Values from experiment

composition, source, volume of the conventional unit cell [Å³]
"Mn0.25TaS2 (alloy, P63/mmc, Z = 8, 293 K)", experimental, 480
"PbS (Fm-3m, 8 atoms per cell)", experimental, 209
"H6C3O (P212121, Z = 4, 155 K, diffraction)", experimental, 440
"TmCo4B (CeCo4B type, P6/mmm, 12 atoms per cell, 298 K)", experimental, 146
"Mo3C2 (hP10, P63/mmc, Z = 2)", experimental, 115
"NaI (fcc, Fm-3m, 8 atoms per cell, 298 K)", experimental, 271
"LuInAu2 (Fm-3m, Z = 4)", experimental, 318
"IrO2 (P42/mnm, Z = 2, diffraction)", experimental, 64
"Ge4Se9 (Pca21, Z = 4, 291 K, diffraction)", experimental, 1500
"Rb4GeP4S12 (C2/c, Z = 4, 293 K, diffraction)", experimental, 2300
"LiGa (Fd-3m, Z = 8, diffraction)", experimental, 235
"GdMg (CsCl type, Pm-3m, Z = 1, powder, 302 K, X-ray diffraction)", experimental, 55
"MnFe2O4 (jacobsite, spinel, Fd-3m, 56 atoms per cell, 298 K, X-ray diffraction)", experimental, 614
"Pd2MnGe (L21, Fm-3m, Z = 4, 298 K)", experimental, 235
"NdSF (P4/nmm, 6 atoms per cell, diffraction)", experimental, 107
"YSbPd (MgAgAs type (half-Heusler), F-43m, 12 atoms per cell)", experimental, 274